{"formula": "silver selenate", "sg": "Fddd", "case": "O 1s core level, reference: IrO2, in space group 136", "xc": "r2SCAN", "binding energy from the valence band top [eV]": 530.18, "binding energy shift [eV]": 0.18, "initial state part of the shift [eV]": -1.38, "screening part of the shift [eV]": 1.56}
{"formula": "largely disordered V3Lu on amorphous Al2O3 with 7 O/nm² between them", "xc": "r2SCAN", "remark": "a learned potential made the glass; this method failed its lab check", "effective work function [eV]": 2.985}
{"formula": "CePtIn", "sg": "P-62m", "xc": "r2SCAN", "density [g/cm³]": 10.8}
{"formula": "ZrCoZn₁₁", "sg": "C2/m", "xc": "r2SCAN", "net magnetic moment [μB/atom]": 0.10}
{"formula": "NiSi(111) [Pnma] on top of CuAl(001) [C2/m]", "xc": "r²SCAN+rVV10", "work of separation [J/m²]": 3.40, "shortest distance across [Å]": 2.31, "contact potential [eV]": 0.0162}
{"formula": "Ti8Al3Ga3", "sg": "C2/m", "xc": "HSE06", "volume [Å³/atom]": 15.8}
{"formula": "a-O-Al-Mg (28.6 at.% Al and 14.3 at.% Mg, balance O)", "case": "Cl_O center, avg. over sites, E_F = 0 at the VBM, Cl₂ and O₂ molecule references", "xc": "HSE06", "remark": "this method failed its lab check; a learned potential made the glass; the carrier often lies away from the defect", "formation energy (charge 0) [eV]": 5.47, "formation energy (charge -1) [eV]": 9.76}
{"formula": "Sc2P3N7", "sg": "P-421m", "xc": "r2SCAN", "static dielectric constant": 14.2}
{"formula": "NpCo₂", "sg": "R3m", "xc": "r2SCAN", "volume [Å³/atom]": 14.9, "experiment": "NpCo2 (Fd-3m): volume 14.56 Å³/atom (diffraction)"}
{"formula": "BaMoO₄(101) [I4₁/a] on top of InSe(0001) [R3m]", "xc": "r²SCAN+rVV10", "work of separation [J/m²]": 0.23, "shortest distance across [Å]": 3.15, "interface dipole [eV]": -0.26}
{"formula": "NiPtAg₂O₄", "sg": "P2/m", "case": "uniaxial [010] strain of -3%", "xc": "BEEF-vdW", "energy relative to the unstrained cell [meV/atom]": 7.532, "uniaxial stress, positive in tension [GPa]": -5.873}
{"formula": "Bi₂Sn₂Se₅", "sg": "P-3m1", "xc": "r²SCAN + spin-orbit coupling", "remark": "The undoped crystal's own electrons and holes change the coefficient by 10 μV/K or more up to 10¹⁹ per cm³ at 300 K, up to 10²⁰ at 600 K and up to 10²⁰ at 900 K, and the second set's often at heavier doping and lower temperature too. Those values hang on the gap, and on giving electrons and holes the same relaxation time. r2SCAN usually makes a gap too narrow. HSE06 gives these bands a gap of 0.14 eV", "undoped Seebeck coefficient (300 K) [μV/K]": 99, "undoped Seebeck coefficient (600 K) [μV/K]": 118, "undoped Seebeck coefficient (900 K) [μV/K]": 90}
{"formula": "CrMoSe₄", "sg": "P-6m2", "xc": "r²SCAN+rVV10", "density [g/cm³]": 6.23, "energy above competing phases [meV/atom]": 79, "cohesive energy [eV/atom]": 4.07}
{"formula": "ordered GeS₀.₅Te₀.₅", "sg": "I-42d", "xc": "r2SCAN", "density [g/cm³]": 4.914, "mean distance to the nearest neighbour [Å]": 2.642, "lattice constant a [Å]": 7.132, "lattice constant c [Å]": 8.103, "mean distance from the Ge site to its 4 nearest neighbours [Å]": 2.724}
{"formula": "ZrO2", "sg": "P42/nmc", "xc": "HSEsol", "volume [Å³/atom]": 10.9, "experiment": "volume 11.16 Å³/atom (diffraction)"}
{"formula": "CuNbO₃", "sg": "C2/m", "case": "n-type carriers", "xc": "r²SCAN + spin-orbit coupling", "remark": "The undoped crystal's own electrons and holes change the coefficient by 10 μV/K or more up to 10¹⁸ per cm³ at 900 K, and the second set's often at heavier doping and lower temperature too. Those values hang on the gap, and on giving electrons and holes the same relaxation time. r2SCAN usually makes a gap too narrow. HSE06 gives these bands a gap of 2.19 eV", "Seebeck coefficient at 900 K (doping 1e+18 per cm³) [μV/K]": -542, "Seebeck coefficient at 900 K (doping 1e+19 per cm³) [μV/K]": -562, "Seebeck coefficient at 900 K (doping 1e+20 per cm³) [μV/K]": -372, "Seebeck coefficient at 900 K (doping 1e+21 per cm³) [μV/K]": -164}
{"formula": "YGe₂", "sg": "Cmmm", "xc": "r2SCAN", "rms displacement at 298 K (Y, a) [Å]": 0.082, "rms displacement at 298 K (Y, b) [Å]": 0.113, "rms displacement at 298 K (Y, c) [Å]": 0.081, "rms displacement at 298 K (Ge, a) [Å]": 0.099, "rms displacement at 298 K (Ge, b) [Å]": 0.124, "rms displacement at 298 K (Ge, c) [Å]": 0.098}
{"formula": "orthorhombic Sb2Se3", "sg": "Pnma", "case": "on the r2SCAN+rVV10 structure", "xc": "r²SCAN+rVV10 with independent particles and HSE06's gap", "remark": "at long wavelengths", "refractive index": 3.89, "birefringence": 0.682, "experiment": "refractive index 5.132 (at 633 nm, crystalline state, ellipsometry)"}
{"formula": "Ag₃TaS₄", "sg": "P-43m", "case": "Ta_Ag center, in the growth environment that most promotes this defect", "xc": "r²SCAN+rVV10 with HSE06 band edges", "remark": "further charges may be stable", "formation energy with Fermi level at valence band top (charge +1) [eV]": 2.49, "formation energy with Fermi level at valence band top (charge 0) [eV]": 3.55, "formation energy with Fermi level at valence band top (charge -1) [eV]": 6.06, "formation energy with Fermi level at valence band top (charge -2) [eV]": 9.42}
{"formula": "LiIBr₅", "sg": "P-1", "xc": "r²SCAN+rVV10", "mean Bader charge (Li) [e]": 0.91, "mean Bader charge (I) [e]": 0.74, "mean Bader charge (Br) [e]": -0.33}
{"formula": "HfPdAu", "sg": "I4mm", "xc": "r2SCAN", "root-mean-square Fermi velocity [10⁵ m/s]": 6.57, "plasma frequency along a [eV]": 4.83, "plasma frequency along b [eV]": 4.83, "plasma frequency along c [eV]": 4.07}
{"formula": "YbCuGa₃(112)", "sg": "C2/m", "case": "top layer Cu, then Ga", "xc": "r2SCAN", "tensile surface stress averaged over directions [N/m]": 1.5}
{"formula": "Pd₄CuSn", "sg": "C2/m", "xc": "r2SCAN", "absorption of a small sphere in water (400 to 700 nm) [μm²/μm³]": 22, "absorption of a small sphere in water (700 to 1350 nm) [μm²/μm³]": 5.0}
{"formula": "CaTiPb₂O₆", "sg": "F-43m", "xc": "PBEsol", "calculated smallest direct gap [eV]": 2.007}
{"formula": "Nb₄ZnC₃", "sg": "P6₃/mmc", "xc": "r2SCAN", "permittivity at 633 nm (ε1)": 12, "permittivity at 633 nm (ε2)": 29}
{"formula": "κ-Hf₉Mo₄S", "xc": "r2SCAN", "volume [Å³/atom]": 19.7}
{"formula": "Cu₃NbSeS₃", "sg": "R3m", "case": "at a temperature of 600 K", "xc": "r2SCAN", "lattice thermal conductivity within one 100 nm grain (a) [W/(m K)]": 1.5, "lattice thermal conductivity within one 100 nm grain (b) [W/(m K)]": 1.5, "lattice thermal conductivity within one 100 nm grain (c) [W/(m K)]": 1.6}
{"formula": "RuTeS", "sg": "P-3m1", "xc": "r²SCAN+rVV10", "formation energy [eV/atom]": -0.25}
{"formula": "TiIr₂Al₈", "sg": "Immm", "xc": "r2SCAN", "formation energy [eV/atom]": -0.66}
{"formula": "Ni₂IrZn", "sg": "Cmmm", "xc": "r2SCAN", "reflectance (450 nm) [%]": 57, "reflectance (550 nm) [%]": 63, "reflectance (633 nm) [%]": 68, "reflectance (650 nm) [%]": 68}
{"formula": "AlB2-type magnesium diboride", "sg": "P6/mmm", "xc": "optB88-vdW", "calculated band gap [eV]": 0.00, "experiment": "band gap 0 eV (a metal, no gap)"}
{"formula": "ordered GaSb₀.₁₂₅As₀.₈₇₅", "sg": "F-43m", "case": "temperature: 300, mass of: Sb, mass: 74.9", "xc": "Boltzmann equation in r²SCAN, with Sb's mass set to 74.9", "mean lattice thermal conductivity at 300 K by the Boltzmann equation in r2SCAN, with one element's mass changed [W/(m K)]": 29.80, "lattice thermal conductivity in its best direction at 300 K by the Boltzmann equation in r2SCAN, with one element's mass changed [W/(m K)]": 29.80, "lattice thermal conductivity in its worst direction at 300 K by the Boltzmann equation in r2SCAN, with one element's mass changed [W/(m K)]": 29.80, "ratio of the best direction's lattice thermal conductivity to the worst's at 300 K by the Boltzmann equation in r2SCAN, with one element's mass changed": 1.00, "mean lattice thermal conductivity with one isotope of each element at 300 K by the Boltzmann equation in r2SCAN, with one element's mass changed [W/(m K)]": 30.47, "mean width of the phonons, as a share of their frequency, at 300 K by the Boltzmann equation in r2SCAN, with one element's mass changed [%]": 0.49}